Simulation summary

Crystal  Symmetry  Functional  Result  experiment
CsCl-type TiBe  -  DFT (r2SCAN)  intraband plasma frequency Ωp 2.5 eV; rms Fermi velocity √⟨v_F²⟩ 0.35 ×10⁶ m/s; electron–phonon coupling-weighted log-average phonon energy ħω_log 24 meV; ħω̄_2 33 meV; λ⟨(ħω)²⟩ 120 meV²; phonon energy at 50% of the integrated e-ph coupling strength λ 22 meV  -
Ca6Mg2O  Fm-3m, cubic  DFT (r2SCAN)  intraband plasma frequency Ωp 3.0 eV; rms Fermi velocity √⟨v_F²⟩ 0.32 ×10⁶ m/s; electron–phonon coupling-weighted log-average phonon energy ħω_log 15 meV; ħω̄_2 18 meV; λ⟨(ħω)²⟩ 100 meV²; phonon energy at 50% of the integrated e-ph coupling strength λ 18 meV  -
PdGa  P2_13, cubic  DFT (r2SCAN)  intraband plasma frequency Ωp 4.7 eV; rms Fermi velocity √⟨v_F²⟩ 0.70 ×10⁶ m/s; total DOS at the Fermi level (both spins) 0.25 per eV per atom; λ 0.27; transport EPC parameter 0.28; phonon energy at 50% of the integrated transport EPC strength λtr 13 meV  -
AlB2-type vanadium diboride  P6/mmm, hexagonal  DFT (r2SCAN)  intraband plasma frequency Ωp 6.2 eV; rms Fermi velocity √⟨v_F²⟩ 0.53 ×10⁶ m/s; total DOS at the Fermi level (both spins) 0.41 per eV per atom; λ 0.32; transport EPC parameter 0.40; phonon energy at 50% of the integrated transport EPC strength λtr 36 meV  -
Fe3Co4  I4/mmm  DFT (PBEsol)  ωp for majority-spin electrons 5.5 eV; majority-spin density of states at the Fermi level 0.15 per eV per atom; electron-phonon coupling strength in the majority-spin channel 0.074; λtr (majority spin) 0.07; ωp for minority-spin electrons 2.1 eV; minority-spin density of states at the Fermi level 0.42 per eV per atom  -
Li2In  Cmcm, orthorhombic  DFT (r2SCAN)  intraband plasma frequency Ωp 5.4 eV; rms Fermi velocity √⟨v_F²⟩ 0.91 ×10⁶ m/s; total DOS at the Fermi level (both spins) 0.25 per eV per atom; λ 0.39; transport EPC parameter 0.40; phonon energy at 50% of the integrated transport EPC strength λtr 13 meV  -
La3As2Te  P-3m1, trigonal  DFT (r2SCAN)  intraband plasma frequency Ωp 3.0 eV; rms Fermi velocity √⟨v_F²⟩ 0.62 ×10⁶ m/s; electron–phonon coupling-weighted log-average phonon energy ħω_log 15 meV; ħω̄_2 16 meV; λ⟨(ħω)²⟩ 40 meV²; phonon energy at 50% of the integrated e-ph coupling strength λ 15 meV  -
L21 YPd2Sn  -  DFT (r2SCAN)  intraband plasma frequency Ωp 4.6 eV; rms Fermi velocity √⟨v_F²⟩ 0.58 ×10⁶ m/s; total DOS at the Fermi level (both spins) 0.45 per eV per atom; λ 1.91; transport EPC parameter 2.13; phonon energy at 50% of the integrated transport EPC strength λtr 3.2 meV  electron–phonon coupling constant = 0.7 (polycrystal, by McMillan's formula, inverted McMillan formula from Tc and the Debye temperature)
Sc2Ni2Sn  P4/mbm  DFT (r2SCAN)  plasma frequency along the a axis 3.1 eV; plasma energy along the c axis 6.1 eV  -
Ni2CuAl  P4/mmm  DFT (r2SCAN)  plasma frequency along the a axis 3.5 eV; plasma energy along the c axis 5.0 eV  -
ThSe  Fm-3m  PBEsol + spin-orbit coupling  intraband plasma frequency Ωp 5.5 eV; rms Fermi velocity √⟨v_F²⟩ 0.64 ×10⁶ m/s; total DOS at the Fermi level (both spins) 0.71 per eV per atom; λ 0.34; transport EPC parameter 0.37; phonon energy at 50% of the integrated transport EPC strength λtr 7.1 meV  -
Zr5GeSb3  P6_3/mcm, hexagonal  DFT (r2SCAN)  plasma frequency along the a axis 2.5 eV; plasma energy along the c axis 3.3 eV  -